{"compound": "hexagonal molybdenum ditelluride", "method": "r2SCAN, of the electrons alone, at long wavelengths", "optical refractive index": 3.803, "refractive index anisotropy (Δn)": 1.616, "experimental value": "refractive index = 4.84 (2H, at 1550 nm, in the basal plane, spectroscopic ellipsometry), size of the birefringence = 1.54 (roughly, negative, for light of 1,550 nm, by spectroscopic ellipsometry, on exfoliated multilayer flakes)"}
{"compound": "calcium hexafluorosilicate (CaSiF6)", "space_group": "R-3, no. 148", "method": "r2SCAN, of the electrons alone, at long wavelengths", "optical refractive index": 1.369, "refractive index anisotropy (Δn)": 0.004}
{"compound": "sodium azide (NaN3)", "space_group": "Cm, no. 8", "method": "r2SCAN, of the electrons alone, at long wavelengths", "optical refractive index": 1.526, "refractive index anisotropy (Δn)": 0.405, "experimental value": "NaN3 (R-3m): refractive index = 1.52 (along c), size of the birefringence = 0.36 (at 589 nm)"}
{"compound": "Lu3GaO6", "space_group": "Cmc2_1, no. 36", "method": "LDA, of the electrons alone, at long wavelengths", "optical refractive index": 2.083, "refractive index anisotropy (Δn)": 0.046}
{"compound": "Nd2Ti2O7", "space_group": "I4/mmm", "method": "r2SCAN, of the electrons alone, at long wavelengths", "optical refractive index": 2.248, "refractive index anisotropy (Δn)": 0.011}
{"compound": "NaAlSiO4", "space_group": "Cc, no. 9", "method": "HSE06, of the electrons alone, at long wavelengths", "optical refractive index": 1.505, "refractive index anisotropy (Δn)": 0.015, "experimental value": "NaAlSiO4 (carnegieite): size of the birefringence = 0.004 (single crystal, at 589 nm); NaAlSiO4 (nephelite, P63): refractive index = 1.537 (at 589 nm, single value)"}
{"compound": "La17Sc15O48", "space_group": "P-1", "method": "r2SCAN, of the electrons alone, at long wavelengths", "optical refractive index": 2.146, "refractive index anisotropy (Δn)": 0.043}
{"compound": "Li2TlSb", "space_group": "Fm-3m, no. 225", "method": "r2SCAN, of the electrons alone, at long wavelengths", "optical refractive index": 6.445, "refractive index anisotropy (Δn)": 0.000}
{"compound": "Be3AlN3", "space_group": "R3m, no. 160", "method": "r2SCAN, of the electrons alone, at long wavelengths", "optical refractive index": 2.086, "refractive index anisotropy (Δn)": 0.059}
{"compound": "BaBeAlI7", "space_group": "P1, no. 1", "method": "r2SCAN, of the electrons alone, at long wavelengths", "optical refractive index": 1.899, "refractive index anisotropy (Δn)": 0.051}
{"compound": "Pd3P2S8", "space_group": "P-3m1", "method": "r2SCAN, of the electrons alone, at long wavelengths", "optical refractive index": 2.452, "refractive index anisotropy (Δn)": 0.017}
{"compound": "OsAsP", "space_group": "Pmn21", "method": "r2SCAN, of the electrons alone, at long wavelengths", "optical refractive index": 4.130, "refractive index anisotropy (Δn)": 0.508}